First-principles data

| Compound | Space group | experiment | Functional | Remark | Result |
|---|---|---|---|---|---|
| Ba<sub>3</sub>Ca<sub>3</sub>As<sub>4</sub>P<sub>2</sub> | P-62m | - | r²SCAN+rVV10 | - | highest phonon frequency ω<sub>max</sub> 304 cm⁻¹; mean vibrational frequency 140 cm⁻¹; first-moment Debye temperature 269 K; maximum phonon gap 30 cm⁻¹; zero-point vibrational energy (ZPVE) 26.1 meV per atom; mass-specific isochoric heat capacity at 298 K 0.320 J/(g K) |
| NbO<sub>2</sub>I | Pnma | - | r²SCAN+rVV10 | - | highest phonon frequency ω<sub>max</sub> 937 cm⁻¹; highest longitudinal-optic mode frequency at the Brillouin zone centre 849 cm⁻¹; mean vibrational frequency 305 cm⁻¹; first-moment Debye temperature 586 K; maximum phonon gap 82 cm⁻¹; zero-point vibrational energy (ZPVE) 56.8 meV per atom |
| tetragonal ErB₂C₂ | No. 127 | - | r2SCAN meta-GGA | - | highest phonon frequency ω<sub>max</sub> 1362 cm⁻¹; mean vibrational frequency 588 cm⁻¹; first-moment Debye temperature 1128 K; maximum phonon gap 122 cm⁻¹; zero-point vibrational energy (ZPVE) 109.4 meV per atom; mass-specific isochoric heat capacity at 298 K 0.333 J/(g K) |
| Sc<sub>4</sub>Co<sub>7</sub>Ge<sub>6</sub> | Im-3m | - | r2SCAN meta-GGA | may be too low, without LO-TO splitting | highest phonon frequency ω<sub>max</sub> 313 cm⁻¹ |
| La<sub>3</sub>Pd<sub>4</sub>Ge<sub>4</sub> | Immm | Debye temperature = 256 K (U3Ni4Si4-type, calorimetric, thermal relaxation calorimetry) | r2SCAN meta-GGA | - | highest phonon frequency ω<sub>max</sub> 229 cm⁻¹; mean vibrational frequency 120 cm⁻¹; first-moment Debye temperature 231 K; maximum phonon gap 12 cm⁻¹; zero-point vibrational energy (ZPVE) 22.4 meV per atom; mass-specific isochoric heat capacity at 298 K 0.234 J/(g K) |
| CuGePS | R3m | - | r2SCAN meta-GGA | may be too low, without LO-TO splitting | highest phonon frequency ω<sub>max</sub> 433 cm⁻¹ |
| BiScO<sub>3</sub> (bismuth scandate) | Pnma | - | r2SCAN meta-GGA | - | highest phonon frequency ω<sub>max</sub> 622 cm⁻¹; highest longitudinal-optic mode frequency at the Brillouin zone centre 622 cm⁻¹; mean vibrational frequency 289 cm⁻¹; first-moment Debye temperature 555 K; maximum phonon gap 57 cm⁻¹; zero-point vibrational energy (ZPVE) 53.8 meV per atom |
| RuSiP<sub>3</sub>O<sub>11</sub> | R-3c | - | r2SCAN meta-GGA | - | highest phonon frequency ω<sub>max</sub> 1324 cm⁻¹; highest longitudinal-optic mode frequency at the Brillouin zone centre 1324 cm⁻¹; mean vibrational frequency 545 cm⁻¹; first-moment Debye temperature 1045 K; maximum phonon gap 80 cm⁻¹; zero-point vibrational energy (ZPVE) 101.4 meV per atom |
| Mn3(PO4)2 | P21/c | - | r²SCAN+U | - | highest phonon frequency ω<sub>max</sub> 1123 cm⁻¹; mean vibrational frequency 449 cm⁻¹; first-moment Debye temperature 861 K; maximum phonon gap 320 cm⁻¹; zero-point vibrational energy (ZPVE) 83.5 meV per atom; mass-specific isochoric heat capacity at 298 K 0.627 J/(g K) |
| Rb<sub>2</sub>MoO<sub>3</sub>(SeO<sub>3</sub>) | Pnma | - | r2SCAN meta-GGA | - | highest phonon frequency ω<sub>max</sub> 949 cm⁻¹; mean vibrational frequency 321 cm⁻¹; first-moment Debye temperature 616 K; maximum phonon gap 150 cm⁻¹; zero-point vibrational energy (ZPVE) 59.7 meV per atom; mass-specific isochoric heat capacity at 298 K 0.444 J/(g K) |
| Y<sub>2</sub>AuO<sub>4</sub> | I4/mmm | - | r2SCAN meta-GGA | has imaginary modes; may be too low, without LO-TO splitting | highest phonon frequency ω<sub>max</sub> 711 cm⁻¹ |
| Nb<sub>3</sub>SeI<sub>3</sub>Br<sub>4</sub> | P3m1 | - | r²SCAN+rVV10 | - | highest phonon frequency ω<sub>max</sub> 325 cm⁻¹; highest longitudinal-optic mode frequency at the Brillouin zone centre 324 cm⁻¹; mean vibrational frequency 146 cm⁻¹; first-moment Debye temperature 281 K; maximum phonon gap 34 cm⁻¹; zero-point vibrational energy (ZPVE) 27.2 meV per atom |
| CsAuCl<sub>4</sub> (cesium tetrachloroaurate) | C2/c | - | r²SCAN+rVV10 | - | highest phonon frequency ω<sub>max</sub> 372 cm⁻¹; highest longitudinal-optic mode frequency at the Brillouin zone centre 362 cm⁻¹; mean vibrational frequency 146 cm⁻¹; first-moment Debye temperature 280 K; maximum phonon gap 123 cm⁻¹; zero-point vibrational energy (ZPVE) 27.1 meV per atom |
| CaTaAsO<sub>6</sub> | P-31c | - | r2SCAN meta-GGA | - | highest phonon frequency ω<sub>max</sub> 774 cm⁻¹; mean vibrational frequency 393 cm⁻¹; first-moment Debye temperature 754 K; maximum phonon gap 35 cm⁻¹; zero-point vibrational energy (ZPVE) 73.1 meV per atom; mass-specific isochoric heat capacity at 298 K 0.417 J/(g K) |
| CaSiTeO<sub>6</sub> | P312 | - | r2SCAN meta-GGA | - | highest phonon frequency ω<sub>max</sub> 827 cm⁻¹; highest longitudinal-optic mode frequency at the Brillouin zone centre 827 cm⁻¹; mean vibrational frequency 449 cm⁻¹; first-moment Debye temperature 861 K; maximum phonon gap 31 cm⁻¹; zero-point vibrational energy (ZPVE) 83.5 meV per atom |
| Rh<sub>2</sub>P (dirhodium phosphide) | Fm-3m | - | r2SCAN meta-GGA | - | highest phonon frequency ω<sub>max</sub> 420 cm⁻¹; mean vibrational frequency 229 cm⁻¹; first-moment Debye temperature 440 K; maximum phonon gap 58 cm⁻¹; zero-point vibrational energy (ZPVE) 42.7 meV per atom; mass-specific isochoric heat capacity at 298 K 0.282 J/(g K) |
| ordered Sr<sub>0.75</sub>Ca<sub>0.25</sub>S | P4/mmm | - | r²SCAN+rVV10 | - | highest phonon frequency ω<sub>max</sub> 322 cm⁻¹; highest longitudinal-optic mode frequency at the Brillouin zone centre 322 cm⁻¹; mean vibrational frequency 171 cm⁻¹; first-moment Debye temperature 328 K; maximum phonon gap 0 cm⁻¹; zero-point vibrational energy (ZPVE) 31.8 meV per atom |
| Hf<sub>2</sub>ZrC<sub>3</sub> | P-3m1 | - | r2SCAN meta-GGA | - | highest phonon frequency ω<sub>max</sub> 695 cm⁻¹; mean vibrational frequency 366 cm⁻¹; first-moment Debye temperature 702 K; maximum phonon gap 117 cm⁻¹; zero-point vibrational energy (ZPVE) 68.0 meV per atom; mass-specific isochoric heat capacity at 298 K 0.233 J/(g K) |
| Ba<sub>3</sub>ZnRuIrO<sub>9</sub> | P-3m1 | - | r2SCAN meta-GGA | has imaginary modes; may be too low, without LO-TO splitting | highest phonon frequency ω<sub>max</sub> 756 cm⁻¹ |
| Ca<sub>3</sub>InN<sub>3</sub> | Cmcm | - | r2SCAN meta-GGA | - | highest phonon frequency ω<sub>max</sub> 610 cm⁻¹; highest longitudinal-optic mode frequency at the Brillouin zone centre 608 cm⁻¹; mean vibrational frequency 279 cm⁻¹; first-moment Debye temperature 535 K; maximum phonon gap 8 cm⁻¹; zero-point vibrational energy (ZPVE) 51.9 meV per atom |
| Lu<sub>2</sub>Cu(SO<sub>4</sub>)<sub>2</sub>(TeO<sub>3</sub>)<sub>2</sub> | P-1 | - | r2SCAN meta-GGA | - | highest phonon frequency ω<sub>max</sub> 1231 cm⁻¹; highest longitudinal-optic mode frequency at the Brillouin zone centre 1228 cm⁻¹; mean vibrational frequency 425 cm⁻¹; first-moment Debye temperature 815 K; maximum phonon gap 227 cm⁻¹; zero-point vibrational energy (ZPVE) 79.0 meV per atom |
| Sr3LaRhO6 | R-3c | - | r2SCAN meta-GGA | - | highest phonon frequency ω<sub>max</sub> 565 cm⁻¹; highest longitudinal-optic mode frequency at the Brillouin zone centre 565 cm⁻¹; mean vibrational frequency 271 cm⁻¹; first-moment Debye temperature 520 K; maximum phonon gap 0 cm⁻¹; zero-point vibrational energy (ZPVE) 50.4 meV per atom |
| CsMn<sub>4</sub>Cl<sub>9</sub> | I4<sub>1</sub>/a | - | r²SCAN+U+rVV10 | - | highest phonon frequency ω<sub>max</sub> 286 cm⁻¹; highest longitudinal-optic mode frequency at the Brillouin zone centre 286 cm⁻¹; mean vibrational frequency 153 cm⁻¹; first-moment Debye temperature 293 K; maximum phonon gap 0 cm⁻¹; zero-point vibrational energy (ZPVE) 28.4 meV per atom |
| Zn3TeSe2 | Cc | - | r²SCAN+rVV10 | - | highest phonon frequency ω<sub>max</sub> 242 cm⁻¹; highest longitudinal-optic mode frequency at the Brillouin zone centre 242 cm⁻¹; mean vibrational frequency 146 cm⁻¹; first-moment Debye temperature 281 K; maximum phonon gap 0 cm⁻¹; zero-point vibrational energy (ZPVE) 27.2 meV per atom |
| Sc<sub>3</sub>FeC<sub>4</sub> | Immm | - | r2SCAN meta-GGA | - | highest phonon frequency ω<sub>max</sub> 1049 cm⁻¹; mean vibrational frequency 412 cm⁻¹; first-moment Debye temperature 790 K; maximum phonon gap 305 cm⁻¹; zero-point vibrational energy (ZPVE) 76.6 meV per atom; mass-specific isochoric heat capacity at 298 K 0.605 J/(g K) |
| LaCuO3 | Ama2 | - | r2SCAN meta-GGA | - | highest phonon frequency ω<sub>max</sub> 678 cm⁻¹; highest longitudinal-optic mode frequency at the Brillouin zone centre 678 cm⁻¹; mean vibrational frequency 330 cm⁻¹; first-moment Debye temperature 632 K; maximum phonon gap 11 cm⁻¹; zero-point vibrational energy (ZPVE) 61.3 meV per atom |
| Rb2NaRhCl6 | P-3m1 | - | r²SCAN+rVV10 | - | highest phonon frequency ω<sub>max</sub> 327 cm⁻¹; highest longitudinal-optic mode frequency at the Brillouin zone centre 325 cm⁻¹; mean vibrational frequency 159 cm⁻¹; first-moment Debye temperature 305 K; maximum phonon gap 49 cm⁻¹; zero-point vibrational energy (ZPVE) 29.6 meV per atom |
| Ba4SbAsO | I4mm | - | r²SCAN+rVV10 | - | highest phonon frequency ω<sub>max</sub> 368 cm⁻¹; highest longitudinal-optic mode frequency at the Brillouin zone centre 288 cm⁻¹; mean vibrational frequency 111 cm⁻¹; first-moment Debye temperature 214 K; maximum phonon gap 65 cm⁻¹; zero-point vibrational energy (ZPVE) 20.7 meV per atom |
| tetragonal Ba<sub>2</sub>YCu<sub>3</sub>O<sub>6</sub> | P4/mmm | - | r2SCAN meta-GGA | may be too low, without LO-TO splitting | highest phonon frequency ω<sub>max</sub> 639 cm⁻¹ |
| HgAl<sub>2</sub>S<sub>4</sub> | I-4 | - | r2SCAN meta-GGA | - | highest phonon frequency ω<sub>max</sub> 494 cm⁻¹; highest longitudinal-optic mode frequency at the Brillouin zone centre 494 cm⁻¹; mean vibrational frequency 249 cm⁻¹; first-moment Debye temperature 477 K; maximum phonon gap 25 cm⁻¹; zero-point vibrational energy (ZPVE) 46.3 meV per atom |
| EuI<sub>2</sub> (europium(II) iodide) | Pnma | - | r²SCAN+rVV10 | - | highest phonon frequency ω<sub>max</sub> 129 cm⁻¹; highest longitudinal-optic mode frequency at the Brillouin zone centre 129 cm⁻¹; mean vibrational frequency 75 cm⁻¹; first-moment Debye temperature 144 K; maximum phonon gap 0 cm⁻¹; zero-point vibrational energy (ZPVE) 14.0 meV per atom |
| 1T-vanadium disulfide | - | - | r²SCAN+rVV10 | has imaginary modes; may be too low, without LO-TO splitting | highest phonon frequency ω<sub>max</sub> 408 cm⁻¹ |